DFT results

Formula & Space group & Theory & Predicted Stokes shift ΔS of the Ce³⁺ activator [eV] & est. emission FWHM per band (Ce³⁺ doublet, 300 K) [meV] \\
\hline
Ba$_{3}$NaO$_{6}$Ta & R$\bar{3}$c & an estimate of Ce³⁺'s light (r²SCAN+U ΔSCF and a learned potential's force constants) & 0.37 & 244 \\